First-principles data

When C14H12CuN4O4 (space group C2/c) is calculated with r²SCAN+rVV10, the Cu magnetic moment is 0.66 μ_B. When monolayer Bi$_2$Te$_2$S stacked on monolayer ZrS$_3$ is calculated with r²SCAN+rVV10, the interface binding energy is 15.13 meV Å⁻² and the separation between the two sheets is 3.533 Å. We ran r²SCAN+U on pyrochlore Mn$_2$Tm$_2$O$_7$ (absolute temperature 600 K) and found that its frequency ω at which the normalized cumulative κ$_L$ reaches 50% is 64 cm-1 and its frequency ω at which the normalized cumulative κ$_L$ reaches 90% is 357 cm-1. We ran HSE06 on Zr3N2 (space group R-3m) and found that its cell volume per atom is 14.4 Å^3/atom. We ran HSEsol on the (010) surface of BaIn2Ga (space group Amm2) (5.0 Å film) (remark: doubtful: it includes the strain energy of another functional's geometry) and found that its γ$_{surf}$ is 0.62 J m⁻². When Zr6Ni2N (space group C2/m) is calculated with r2SCAN, the Zr-4d N(E$_F$) per eV per Zr atom is 0.77, the Ni-3d N(E$_F$) per eV per Ni atom is 0.36 and the N-2p N(E$_F$) per eV per N atom is 0.059. We ran HSE06 on V$_{Te}$ in Sc$_2$TeO$_6$ (space group P4$_2$/mnm, No. 136) and found that its charge-state transition level (-2/-4) referenced to the VBM is 2.33 eV, its charge-state transition level (-2/-4) under the CBM is 2.01 eV, its charge-state transition level (-4/-6) referenced to the VBM is 3.35 eV and its charge-state transition level (-4/-6) under the CBM is 1.00 eV. We ran r²SCAN+rVV10 on P$\bar{4}$m2 InGaP$_2$(112) [zincblende (110)] on top of Pmc2$_1$ AlGaN$_2$(100) [wurtzite (11-20)] and found that its work of interfacial separation is 1.29 J m⁻², its minimum atom–atom distance between film and substrate is 1.80 Å and its interfacial dipole is 0.15 eV. We ran r2SCAN on Cu$_2$CaP$_2$ (space group I4/mmm, No. 139) and found that its Ca-3d N(E$_F$) per eV per Ca atom is 0.24, its Cu-3d N(E$_F$) per eV per Cu atom is 0.074 and its P-3p N(E$_F$) per eV per P atom is 0.24. When thortveitite (Sc$_2$Si$_2$O$_7$) (space group C2/m, No. 12) is calculated with r2SCAN, the frequency of the lowest Γ-point optical mode (negative values denote imaginary frequencies) is 139.3 cm-1. When Ta5V (space group P4/mmm) is calculated with r²SCAN+D3(BJ)-ATM, the cell volume per atom is 17.1 Å^3/atom. When GeRuO3 (space group Cmc21) is calculated with r2SCAN, the site magnetic moment (max.) is 0.91 μ_B, the μ$_{0M}$ is 0.10 T, the magnitude of the spin polarisation of the Fermi-level density of states is 67 % and the lowest energy among non-FM spin configurations, referenced to FM is 4 meV per magnetic atom. We ran HISS on Sn$_3$Np (space group P4/mmm, No. 123) ((100) biaxial strain, ε = +0.5%) and found that its computed electronic band gap is 0.00 eV. When unstrained Sn3Np (Pm-3m) is measured, the band gap is 0 eV (a metal, no gap). We ran optPBE-vdW on In$_2$Ga$_3$As$_4$Sb (space group Cm, No. 8) and found that its computed electronic band gap is 0.00 eV. We ran PBEsol on the (100) face of Pt$_2$ThB$_2$C (space group I4/mmm, No. 139) (3.8 Å thick) and found that its average DOS within approximately ±0.2 eV of the Fermi level is 0.488 states/eV per atom. We ran r2SCAN on CuBSeS (space group I2$_1$2$_1$2$_1$, No. 24) and found that its shear modulus μ is 60 GPa and its Young modulus is 151 GPa.